DFT results

- zinc-blende GaN: DFT-PBEsol coefficient of linear expansion at 300 K averaged over the three principal axes 3.893 ×10⁻⁶ K⁻¹, overall Grueneisen parameter (T = 300 K) 0.848, heat capacity at 300 K under constant pressure 35.60 J/(mol K), S at 298.15 K 32.80 J/(mol K) [experiment: GaN (P63mc): heat capacity = 35.4 J/(mol K) (single crystal, 298 K, DSC), standard entropy = 36.4 J/(mol K) (at 298 K, by low-temperature heat-capacity calorimetry); GaN (hexagonal, P63mc): linear thermal expansion coefficient = 5.59 10⁻⁶/K]
- zinc-blende Si0.5Ge0.5, at 6 GPa: DFT-PBEsol coefficient of linear expansion at 300 K averaged over the three principal axes 2.084 ×10⁻⁶ K⁻¹, overall Grueneisen parameter (T = 300 K) 0.380, heat capacity at 300 K under constant pressure 21.11 J/(mol K), S at 298.15 K 24.95 J/(mol K)
- CsI (space group Fm-3m): DFT-PBEsol coefficient of linear expansion at 300 K averaged over the three principal axes 39.76 ×10⁻⁶ K⁻¹, overall Grueneisen parameter (T = 300 K) 1.626, heat capacity at 300 K under constant pressure 52.54 J/(mol K), S at 298.15 K 126.14 J/(mol K) [experiment: CsI (CsCl type, Pm-3m): Grüneisen parameter = 2.01 (270 K, thermal expansion), heat capacity = 52.8 J/(mol K); CsI (Pm-3m): linear thermal expansion coefficient = 48 10⁻⁶/K (300 K), standard entropy = 123.1 J/(mol K) (298.15 K, evaluated compilation)]
- SiTeS (space group I212121): DFT-PBEsol coefficient of linear expansion at 300 K averaged over the three principal axes 10.92 ×10⁻⁶ K⁻¹, overall Grueneisen parameter (T = 300 K) 0.489, heat capacity at 300 K under constant pressure 66.06 J/(mol K), S at 298.15 K 97.80 J/(mol K)